Calculated properties

When Ta₂WCu (space group P4/mmm) is calculated with DFT (LDA), the wavenumber of the lowest-lying optical phonon at the Brillouin zone centre (negative if imaginary) is 105.2 cm^-1.

When LuCrO3 (space group R-3c) is calculated with SevenNet-0 (machine-learned potential), the wavenumber of the lowest-lying optical phonon at the Brillouin zone centre (negative if imaginary) is -131.7 cm^-1.

We ran PET-OMat-S (machine-learned potential) on TiSi₂C₃ (space group P3m1) and found that its wavenumber of the lowest-lying optical phonon at the Brillouin zone centre (negative if imaginary) is 122.8 cm^-1, its isotropic average of the lattice thermal conductivity tensor at room temperature is 102.6 W/(m K), its lattice thermal conductivity perpendicular to the c axis at room temperature is 127.5 W/(m K), its c-axis phonon thermal conductivity κ_ph at room temperature is 52.76 W/(m K) and its orientation-averaged phonon thermal conductivity at room temperature for isotopically pure material is 114.2 W/(m K).

When AgLi (space group I4₁/amd) (at the lattice parameters of AgAl) is calculated with DFT-PBEsol, the wavenumber of the lowest-lying optical phonon at the Brillouin zone centre (negative if imaginary) is 103.2 cm^-1.

When fluorite-type LaH₂ (space group Fm3̄m) ((001)-plane biaxial strain: +1%) is calculated with DFT-PBE, the wavenumber of the lowest-lying optical phonon at the Brillouin zone centre (negative if imaginary) is 782.0 cm^-1.

We ran DFT-PBEsol on half-Heusler ScNiSb (space group F-43m) (-2.4% uniaxial strain along [001]) and found that its wavenumber of the lowest-lying optical phonon at the Brillouin zone centre (negative if imaginary) is 205.8 cm^-1, its isotropic average of the lattice thermal conductivity tensor at room temperature is 15.69 W/(m K), its lattice thermal conductivity perpendicular to the c axis at room temperature is 15.13 W/(m K), its c-axis phonon thermal conductivity κ_ph at room temperature is 16.82 W/(m K) and its orientation-averaged phonon thermal conductivity at room temperature for isotopically pure material is 16.22 W/(m K). When unstrained ScNiSb (F-43m) is measured, the thermal conductivity is 8.1 W/(m K) (295 K, measured total).

When SrGaSnH (space group P3m1) is calculated with DFT-PBEsol, the wavenumber of the lowest-lying optical phonon at the Brillouin zone centre (negative if imaginary) is 106.9 cm^-1.

We ran PET-MAD-S 1.6 (machine-learned potential) on RuWMo₂ (space group Fm3̄m) and found that its wavenumber of the lowest-lying optical phonon at the Brillouin zone centre (negative if imaginary) is 88.59 cm^-1.

When W₂Al₃ (space group I4/mmm) is calculated with DFT-r2SCAN, the wavenumber of the lowest-lying optical phonon at the Brillouin zone centre (negative if imaginary) is 111.8 cm^-1.

We ran DFT-PBEsol on Ti2RuAl (space group P4/mmm) and found that its wavenumber of the lowest-lying optical phonon at the Brillouin zone centre (negative if imaginary) is 172.2 cm^-1.

When ordered Ta₁.₅Nb₀.₅C (space group P3m1) is calculated with DFT-PBEsol, the wavenumber of the lowest-lying optical phonon at the Brillouin zone centre (negative if imaginary) is 73.13 cm^-1.

We ran DFT-PBEsol on V₃S₂ (space group R32) and found that its wavenumber of the lowest-lying optical phonon at the Brillouin zone centre (negative if imaginary) is 175.8 cm^-1.

When rock-salt HfC ([001], [110] shear strain component = +3%) is calculated with DFT-PBE, the wavenumber of the lowest-lying optical phonon at the Brillouin zone centre (negative if imaginary) is 413.1 cm^-1.

We ran EAM (force field) on TiTaMo₂ (space group Fm3̄m) and found that its wavenumber of the lowest-lying optical phonon at the Brillouin zone centre (negative if imaginary) is 151.0 cm^-1.

When HfAu₂Sn (space group Fm3̄m) is calculated with MACE-MPA-0 (machine-learned potential), the wavenumber of the lowest-lying optical phonon at the Brillouin zone centre (negative if imaginary) is 65.71 cm^-1.

When GaAlBAs₃ (space group P3m1) ((112̄0)-plane biaxial strain: +3%) is calculated with DFT-PBEsol, the wavenumber of the lowest-lying optical phonon at the Brillouin zone centre (negative if imaginary) is 62.22 cm^-1.